Computed values

Formula; Symmetry; Case; Functional; Remark; Result; lab value
I1 Lu1 S1; Pmmn; -; vdW-DF-cx; -; formation energy from the elements -1.78 eV per atom; -
cadmium dichloride; R-3m; isolated sheet, 1 layer; vdW-DF-cx; -; cleavage energy Ecl 0.29 J/m²; -
NaAlGeO4; I-4; -; r2SCAN, for one domain at 0 K; -; absolute c-axis piezoelectric strain coefficient d33 0.0 pC/N; -
KTaF6; Fm-3m; -; r2SCAN; -; "ρ 2.94 g cm⁻³; formation energy with respect to competing phases 13 meV per atom; E_coh 5.26 eV per atom"; -
Ga3 Ir2 Mg3; P-6m2; -; PBE; -; formation energy from the elements -0.42 eV per atom; -
As9 Mg2 Si4 Zn3; C2; -; PBEsol; -; "average linear CTE at 300 K from full quasi-harmonic PBEsol calculations 5.9 10⁻⁶/K; fraction of the positive thermal expansion canceled by negative-Grüneisen modes at 300 K (PBEsol) 26 %"; -
(Be, As) defect pair in the Ga20In16N36 layer (d = 25 nm); -; -; VASP (PBE+U); -; trap energy ET − EV 1.034 eV; -
monoclinic europium oxide hydroxide; -; -; r2SCAN+rVV10; the magnetic order is undecided; "maximum magnetic moment on an individual atom 5.95 μ_B; magnetic polarization J 0.00 T; E(lowest non-FM order) − E(FM) 0.0 meV per magnetic atom"; -
Mo2 Se6 W1; P3m1; -; r2SCAN+D4; -; formation energy from the elements -0.71 eV per atom; -
Cl2 Se2 Ta1; P-1; -; r2SCAN+rVV10; -; "ρ 5.76 g cm⁻³; formation energy with respect to competing phases 57 meV per atom; E_coh 4.38 eV per atom"; -
Al2 Cu1 Ru1; P4/mmm; -; PBEsol; without LO-TO splitting; ω_max(Γ) 412 1/cm; -
BaZnIn3; I4mm; -; r2SCAN; -; "G-modulus 25 GPa; Young's modulus E 62 GPa"; -
Be2 F6 K1 Na1; P2_1; -; r2SCAN; -; "G-modulus 14 GPa; Young's modulus E 36.2 GPa"; -
Cd1 Er1 Rh2; Fm-3m; -; PBE; -; volume 18.0 Å3/atom; -
B1 Rh6 Sc2; Fm-3m; -; PBE; -; "ρ 9.25 g cm⁻³; formation energy with respect to competing phases -72 meV per atom; E_coh 6.19 eV per atom; DOS(EF) 0.64 per eV per atom"; -
Cs1 S3 Sc1 Zn1; Cmcm; -; r2SCAN+rVV10; -; magnetization M 0.00 μB per atom; -
Cu; Fm-3m; -; r2SCAN+rVV10; -; "DOS near EF (about ±0.2 eV) 0.283 states/eV per atom; mean Fermi velocity ⟨vF⟩ 11.52 10⁵ m/s"; -
ZrSnS4; P-3m1; -; r2SCAN+rVV10; -; formation energy from the elements -1.16 eV per atom; -
ordered CdS0.5Te0.5; P-4m2; -; PET-MAD-S 1.6 (machine-learned potential); -; "lattice thermal conductivity at 300 K, averaged over x, y and z 5.157 W m-1 K-1; lattice thermal conductivity perpendicular to the c axis at 300 K 5.425 W m-1 K-1; lattice thermal conductivity parallel to c (300 K) 4.620 W m-1 K-1; mean phonon thermal conductivity κph at 300 K, excluding phonon-isotope scattering 5.254 W m-1 K-1"; -
Cl1 I2 O3 S1; P-1; -; HSE06+D3; -; "calculated minimum direct band gap 1.40 eV; ρ 3.77 g cm⁻³; formation energy with respect to competing phases 59 meV per atom"; -
La1 Mn1 N1 S1; P4/nmm; -; r2SCAN+rVV10; -; magnetization M 0.00 μB per atom; -
InTe; Fm-3m; at 4 GPa; r2SCAN; -; volume 28.1 Å3/atom; InTe (Fm-3m) at ambient pressure: volume = 29.22 Å³/atom (diffraction)
B1 Li2 N2 Na1; P4_2/mnm; -; PBE; -; "ρ 1.90 g cm⁻³; formation energy with respect to competing phases 41 meV per atom; E_coh 4.20 eV per atom"; -
yttrium oxide bromide; P4/nmm; -; r2SCAN+D4; -; "conduction-band density of states effective mass 0.77 m0; minimum energy separation to the next conduction band for states near the CBM 0.27 eV; smallest principal value of the conduction-band effective mass tensor 0.57 m0; largest principal value of the conduction-band effective mass tensor 1.37 m0; CB to CB+1 separation ΔE at the CBM k-point 0.30 eV; hole DOS mass 1.73 m0"; -
Ge1 Pd1 Ru1; F-43m; -; r2SCAN; -; lowest zone-center optical phonon frequency (negative if imaginary) 199.3 1/cm; -
aluminum(III) oxide; R3m; -2.4% uniaxial strain along [0001]; GLLB-SC; -; electron band mass 0.42 m0; -
CsCl-type LiAg; Pm-3m; +2% biaxial strain in the (110) plane; r2SCAN; -; lowest zone-center optical phonon frequency (negative if imaginary) 292.0 1/cm; -
wurtzite cadmium(II) telluride; P6_3mc; -; PBEsol; -; K0 42 GPa; CdTe (zincblende, F-43m): bulk modulus = 42 GPa (powder, high-pressure XRD)
Fe5(OH)3F7; P1; -; r2SCAN+U; -; "ρ 3.97 g cm⁻³; formation energy with respect to competing phases 16 meV per atom"; -
macedonite (lead(II) titanate); -; at 12 GPa; PBEsol; -; calculated E_gap 1.47 eV; -
Cr3 H2 O6; Cm; -; r2SCAN; -; "ρ 4.04 g cm⁻³; formation energy with respect to competing phases 55 meV per atom; E_coh 4.87 eV per atom"; -
CaAl2Si2-type BaMg2As2; P-3m1; -; PBEsol; -; "ρ 4.221 g cm⁻³; average distance from each atom to its closest neighbor 2.822 Å; cell length a 4.464 Å; lattice constant c 7.655 Å; mean bond length between the Mg site and its 4 nearest neighbours 2.704 Å"; -